| compound | symmetry | case | method | remark | volume [Å³ per atom] | lab value |
|---|---|---|---|---|---|---|
| lanthanum zirconate pyrochlore | - | - | HSE06 | - | 14.2 | volume 14.26 Å³/atom (diffraction) |
| Mg3Ag3Sn | P63/m | - | r2SCAN | - | 19.5 | - |
| zincblende gallium(III) phosphide | - | - | r2SCAN | - | 20.3 | volume 20.24 Å³/atom (diffraction) |
| Tl₆SePo₂ | C2/m | - | PET-MAD-S 1.6 (machine-learned potential) | - | 39.2 | - |
| Co6ZnGaSn4 | P6/mmm | - | HSE12s | doubtful | 18.7 | - |
| Mn₅SnO₁₂ | C2/m | - | r2SCAN+U+rVV10 | - | 10.8 | - |
| Ti4C | Pm-3m | - | HISS | - | 14.8 | - |
| Sc2GeO4 | R-3m | at 6 GPa | PET-MAD-S 1.6 (machine-learned potential) | - | 12.0 | - |
| zinc orthoperiodate | R3 | - | r2SCAN | - | 10.9 | - |
| NaUF₆ | Fm3̄m | - | r2SCAN+U | - | 20.7 | - |
| silver metaborate | C2/m | - | r2SCAN | - | 12.3 | - |
| Sr₃SeTe₂ | P3̄m1 | - | PET-OMAD-S (machine-learned potential) | - | 33.8 | - |
| MnAl₂ | P4/mmm | - | PET-OMat-S (machine-learned potential) | - | 16.0 | - |
| Sr₄GaSi₃ | Amm2 | - | r2SCAN | - | 28.6 | - |
| PtIrNi₂Si₂ | P3m1 | - | SCAN | - | 12.8 | - |
| LaAs2P | Pm | - | r2SCAN | - | 23.8 | - |
| Ca2InO(OH)3 | R3m | - | HSEsol | - | 12.9 | - |
| BaHf4N6 | P2/m | - | r2SCAN | - | 15.1 | - |
| Co₆ZrSi₄ | P6̄m2 | - | GFN1-xTB (tight binding) | - | 12.5 | - |
| Pd6In3Mg2Ga | Cmmm | - | SevenNet-l3i5 (machine-learned potential) | doubtful: it relaxed to a cell whose proportions differ from the given one's by over 8% | 16.9 | - |
| Ta4VCo5 | P4/mmm | - | MACE-MPA-0 (machine-learned potential) | - | 13.7 | - |
| MoBS3 | P-3m1 | - | r2SCAN+rVV10 | - | 16.3 | - |
| FeHfBr₆ | C2/c | - | r2SCAN+U+rVV10 | - | 29.1 | - |
| Sr₂IrTeO₆ | C2/m | - | r2SCAN | - | 13.2 | - |